## Ba2 Cr1 O6 Sb1 (space group Fm-3m)
DFT-HSE06 results
ion-clamped dielectric constant: 4.39
refractive index (RI): 2.09
optical anisotropy Δn: 0.000
sub-bandgap reflectance: 0.125
electronic polarizability: 16.6 Å³ per formula unit

## ceria (cerium(IV) oxide) (space group Fm-3m)
revPBE+D3 results
ion-clamped dielectric constant: 7.77
measured: electronic permittivity 5.31 (single crystal, transmissivity and reflectivity)

## MnAu2F8 (space group P21/c)
DFT-HSE06 results
ion-clamped dielectric constant: 2.80
refractive index (RI): 1.67
optical anisotropy Δn: 0.279
sub-bandgap reflectance: 0.064
electronic polarizability: 14.5 Å³ per formula unit

## Nb3 O6 Sc1 (space group R-3c)
DFT-HSE06 results
ion-clamped dielectric constant: 8.74
lowest zone-center optical phonon frequency: 85 1/cm
max. Gamma-point phonon frequency (incl. LO/TO splitting): 742 1/cm